Calculated properties

At the r²SCAN+rVV10 level, triclinic (C₆H₁₀O₄N₂)Cl₂ (P-1, #2) shows a distance to the next valence band of 0.72 eV.
According to the Wannier-Mott model (on r²SCAN's masses and permittivity), Li2SrSiSe4 (I-42m) (remark: by the Wannier-Mott model) has a calculated binding energy of the exciton that the optical gap counts of 0.14 eV.
At the r²SCAN level, tetragonal Y₄N₃ (I4/mmm, #139) shows a resistivity times mean free path along worst axis of 27.0 ×10⁻¹⁶ Ω m².
At the r²SCAN + SOC level, CsY(SO4)2 (P-3) shows a valence spin splitting of 0.00 meV, a valence spin splitting coefficient α of 0.00 eV Å, a conduction spin splitting of 0.00 meV and a conduction spin splitting coefficient α of 0.00 eV Å.
According to r²SCAN+rVV10 with HSE06 band edges, a F-on-Cl substitution (F_Cl) in monoclinic C₇H₆Cl₂N₄ (P2₁/c, #14) (position 4e, fractional coordinates 0.39, 0.1, 0.78, with the crystal's decomposition phases as atomic reservoirs) has a formation energy with Fermi level at valence band top (charge 0) of 0.43 eV.
According to r²SCAN+rVV10 shifted to the HSE06 gap, rhombohedral Rb₆SnBr₈ (R-3, #148) has a refractive index at long wavelengths of 1.76, an electronic permittivity of 3.11, a refractive index at 589 nm of 1.82, a birefringence at long wavelengths of 0.004, a birefringence at 589 nm of 0.005 and a Abbe number of 20.
According to HSE, zinc blende BeS has a calculated least direct gap of 6.78 eV.
According to r²SCAN, monoclinic Ca₂YAgS₄ (P2/m, #10) has an electrons per atom (filled shells, Ag 4d) of 9.9, a band centre from the valence band top (filled shells, Ag 4d) of -2.62 eV, an electrons per atom (filled shells, Y 4d) of 1.7, an electrons per atom (filled shells, S 3p) of 5.1 and a band centre from the valence band top (filled shells, S 3p) of -2.54 eV.
According to r²SCAN, monoclinic SrSc₂Si₃O₁₀ (P2₁/m, #11) has a mean on site force constant (Sr) of 100 N/m, a mean on site force constant (Sc) of 260 N/m, a mean on site force constant (Si) of 736 N/m and a mean on site force constant (O) of 312 N/m.
According to HSE, orthorhombic NaLiS (Pnma, #62) has a calculated band gap of 4.35 eV.
According to r²SCAN, cubic NaBa₂IO₆ (Fm-3m, #225) has a net magnetic moment of 0.00 μB/atom.
According to HSE, monoclinic Ba₆BiAs₂P (P2₁/c, #14) has a calculated least direct gap of 1.21 eV, a calculated band gap with spin-orbit coupling of 0.97 eV and a calculated least direct gap with spin-orbit coupling of 1.00 eV.
At the r²SCAN level, rhombohedral ordered Mg₀.₄Cd₀.₆S (R3m, #160) ((0001) plane strained biaxially by -0.75%) shows a lowest optical phonon at the zone centre (negative if imaginary) of 30.85 cm⁻¹, a mean electronic relative permittivity of 4.705, a long-wavelength refractive index (mean over directions) of 2.169 and a birefringence (extraordinary less ordinary index) of -0.003.
At the r²SCAN with HSE06 band edges level, a H interstitial (Hᵢ) in β-ZnC₂O₄ shows a zero phonon line (hole capture at charge -1) of 2.95 eV.
At the r²SCAN level, Y6Cu2S (P21/c) shows a formation energy of -0.59 eV/atom.
According to r²SCAN, orthorhombic Y₂Ga₃Al₂ (Cmcm, #63) has a mean Bader basin volume (Y) of 16.9 Å³, a mean Bader basin volume (Ga) of 26.0 Å³ and a mean Bader basin volume (Al) of 14.2 Å³.
According to r²SCAN, the (110) face of orthorhombic KMgPO₄·H₂O (Pmn2₁, #31) (H termination above O and O) has a filled surface states above valence top of 0.52 eV, an empty surface states below conduction bottom of 0.34 eV and a tensile surface stress averaged over directions of -0.2 N/m.
According to r²SCAN, rhombohedral Ba₂NF (R-3m, #166) has a formation energy of -1.97 eV/atom.
According to SevenNet-0 (machine-learned potential), tetragonal Zn₂SiO₄ (I-42d, #122) has a volume of 11.8 Å³/atom. Experiment gives Zn2SiO4 (R-3) a volume of 12.42 Å³/atom (diffraction).
At the GGA-PBEsol level, orthorhombic Ta₆NbMo₅ (Immm, #71) shows a density of states within about 0.4 eV of the Fermi level of 0.852 states/eV per atom, a shear modulus (Hill average) of 68.17 GPa, a Young's modulus (Hill average) of 186.6 GPa, a Poisson's ratio (Hill average) of 0.368, a longitudinal speed of sound in a polycrystal of 4.851 km/s and a transverse speed of sound in a polycrystal of 2.214 km/s.
According to r²SCAN, tetragonal ordered Cd₀.₅Zn₀.₅Te (P-4m2, #115) has a band gap's slope at 300 K (by vibrations at a fixed lattice) of -0.28 meV/K, a band gap's zero point shift (by vibrations at a fixed lattice) of -32 meV and a band gap's shift at 300 K (by vibrations at a fixed lattice) of -99 meV.
According to r²SCAN, cubic MnAuSb (F-43m, #216) has an electrons per atom (filled shells, Sb 5p) of 4.0 and a band centre from the Fermi level (filled shells, Sb 5p) of -4.14 eV.
According to r²SCAN, CrMnCo2 (P4/mmm) has a states at the Fermi level per eV per atom of its element (Cr 3d) of 1.64, a states at the Fermi level per eV per atom of its element (Mn 3d) of 0.66 and a states at the Fermi level per eV per atom of its element (Co 3d) of 0.50.
At the r²SCAN level, LaAu9In2 (R-3m) shows a states at the Fermi level of 0.42 per eV per atom.